{"formula": "Ba2Al4Ge3Si", "sg": "P-4m2", "xc": "r²SCAN", "energy of formation [eV per atom]": -0.3}
{"formula": "Zr2NiCu3Si4", "sg": "P-4m2", "case": "Pd substituting for Cu (site 1 of 3), 1 in 12", "xc": "HSE", "substitution energy [eV]": -0.8}
{"formula": "double perovskite NaLaFeWO6", "xc": "r²SCAN+U", "electrons per atom (filled shells, La 5d)": 1.1, "band centre from the valence band top (filled shells, La 5d) [eV]": -4.44, "electrons per atom (filled shells, La 4f)": 0.2, "band centre from the valence band top (filled shells, La 4f) [eV]": -3.37, "electrons per atom (filled shells, Fe 3d)": 6.1, "band centre from the valence band top (filled shells, Fe 3d) [eV]": -3.51}
{"formula": "cubic antiperovskite Ca3SiO", "xc": "HSE", "calculated band gap [eV]": 0.5, "measured": "Ca3SiO (Pnma): band gap 0.87 eV (powder, diffuse reflectance)"}
{"formula": "K3Ta3O6(BO3)2", "sg": "P-62m", "xc": "r²SCAN", "remark": "signs depend on the cell's orientation", "electrons' part of the Pockels coefficient (r11) [pm/V]": -0.24}
{"formula": "cobalt palladium silicide CoPd5Si2", "sg": "P2_1/m", "case": "(10-1) facet", "xc": "r²SCAN", "surface energy [J/m²]": 1.6}
{"formula": "Ta3Pd", "sg": "Pm-3n", "xc": "EAM (force field)", "shear modulus (Hill average) [GPa]": 48.31, "Young's modulus (Hill average) [GPa]": 132.9, "elastic constant C11 [GPa]": 301.4, "elastic constant C12 [GPa]": 116.7, "elastic constant C44 [GPa]": 30.34, "Poisson's ratio (Hill average)": 0.376}
{"formula": "rubidium lithium uranium chloride RbLiUCl6", "sg": "P-31c", "xc": "r²SCAN+U", "volume [Å³ per atom]": 32}
{"formula": "ruthenium iridium oxide RuIrO4", "sg": "Cmmm", "case": "+2% uniaxial strain along [010]", "xc": "rSCAN", "volume [Å³ per atom]": 11}
{"formula": "SrSbS2F", "sg": "P-1", "case": "S vacancy, site 2i at 0.22 0.96 0.19", "xc": "HSE", "remark": "further charges may be stable", "transition level above valence band (+2/+1) [eV]": 1.45, "transition level below conduction band (+2/+1) [eV]": 0.61, "transition level above valence band (+1/0) [eV]": 1.46, "transition level below conduction band (+1/0) [eV]": 0.60}
{"formula": "Ba-In-Al compound Ba2In2Al", "sg": "C2/m", "xc": "r²SCAN", "mean interband ε2 from 800 to 2500 nm": 22}
{"formula": "ZnSn2O2(PO4)2", "sg": "Fdd2", "xc": "r²SCAN", "mean Bader charge (Zn) [e]": 1.40, "mean Bader charge (Sn) [e]": 2.68, "mean Bader charge (P) [e]": 3.89, "mean Bader charge (O) [e]": -1.45}